Computed values

Cs2KRh(CN)6 (space group P2_1/c, no. 14) was studied in r²SCAN, where its molar heat capacity at constant volume at 50 K equals 115 J/(mol K), its molar heat capacity at constant volume at 100 K equals 181 J/(mol K), its molar heat capacity at constant volume at 200 K equals 261 J/(mol K), its molar heat capacity at constant volume at 298 K equals 301 J/(mol K), its molar heat capacity at constant volume at 600 K equals 342 J/(mol K) and its molar heat capacity at constant volume at 1000 K equals 366 J/(mol K).
Within r²SCAN, A15 Nb3Sb is found to have a molar heat capacity at constant volume at 50 K of 22.4 J/(mol K), a molar heat capacity at constant volume at 100 K of 61.6 J/(mol K), a molar heat capacity at constant volume at 200 K of 87.6 J/(mol K), a molar heat capacity at constant volume at 298 K of 94.0 J/(mol K), a molar heat capacity at constant volume at 600 K of 98.4 J/(mol K) and a molar heat capacity at constant volume at 1000 K of 99.2 J/(mol K). Experimentally, Nb0.75Sb0.25 (alloy, Pm-3n) has a heat capacity of 24.45 J/(mol K) (300 K, heat-pulse calorimetry).
Within r2SCAN+rVV10, cesium palladium selenide (Cs2Pd3Se4) (space group Fmmm, no. 69) is found to have a molar heat capacity at constant volume at 50 K of 100.8 J/(mol K), a molar heat capacity at constant volume at 100 K of 165.6 J/(mol K), a molar heat capacity at constant volume at 200 K of 206.1 J/(mol K), a molar heat capacity at constant volume at 298 K of 216.0 J/(mol K), a molar heat capacity at constant volume at 600 K of 222.3 J/(mol K) and a molar heat capacity at constant volume at 1000 K of 224.1 J/(mol K).
Within r²SCAN, NaO2 (space group Pnnm) is found to have a molar heat capacity at constant volume at 50 K of 15.0 J/(mol K), a molar heat capacity at constant volume at 100 K of 38.7 J/(mol K), a molar heat capacity at constant volume at 200 K of 57.0 J/(mol K), a molar heat capacity at constant volume at 298 K of 62.7 J/(mol K), a molar heat capacity at constant volume at 600 K of 69.6 J/(mol K) and a molar heat capacity at constant volume at 1000 K of 72.6 J/(mol K). In experiments on NaO2 (Fm-3m), the heat capacity is 72.13 J/(mol K) (298 K).
In2(CN2)3 (space group R-3c) was studied in r²SCAN, where its molar heat capacity at constant volume at 50 K equals 31 J/(mol K), its molar heat capacity at constant volume at 100 K equals 81 J/(mol K), its molar heat capacity at constant volume at 200 K equals 144 J/(mol K), its molar heat capacity at constant volume at 298 K equals 178 J/(mol K), its molar heat capacity at constant volume at 600 K equals 224 J/(mol K) and its molar heat capacity at constant volume at 1000 K equals 250 J/(mol K).
Within r²SCAN, iridium fluoride (IrF4) (space group Fdd2, no. 43) is found to have a molar heat capacity at constant volume at 50 K of 21.5 J/(mol K), a molar heat capacity at constant volume at 100 K of 49.5 J/(mol K), a molar heat capacity at constant volume at 200 K of 83.0 J/(mol K), a molar heat capacity at constant volume at 298 K of 100.0 J/(mol K), a molar heat capacity at constant volume at 600 K of 117.0 J/(mol K) and a molar heat capacity at constant volume at 1000 K of 122.0 J/(mol K).
double perovskite Ba2CaTeO6 was studied in r²SCAN, where its molar heat capacity at constant volume at 50 K equals 49 J/(mol K), its molar heat capacity at constant volume at 100 K equals 103 J/(mol K), its molar heat capacity at constant volume at 200 K equals 167 J/(mol K), its molar heat capacity at constant volume at 298 K equals 200 J/(mol K), its molar heat capacity at constant volume at 600 K equals 234 J/(mol K) and its molar heat capacity at constant volume at 1000 K equals 244 J/(mol K).
CdSnSbAs (space group Cc, no. 9) was studied in r2SCAN+rVV10, where its molar heat capacity at constant volume at 50 K equals 43.6 J/(mol K), its molar heat capacity at constant volume at 100 K equals 73.6 J/(mol K), its molar heat capacity at constant volume at 200 K equals 91.6 J/(mol K), its molar heat capacity at constant volume at 298 K equals 96.0 J/(mol K), its molar heat capacity at constant volume at 600 K equals 98.8 J/(mol K) and its molar heat capacity at constant volume at 1000 K equals 99.6 J/(mol K).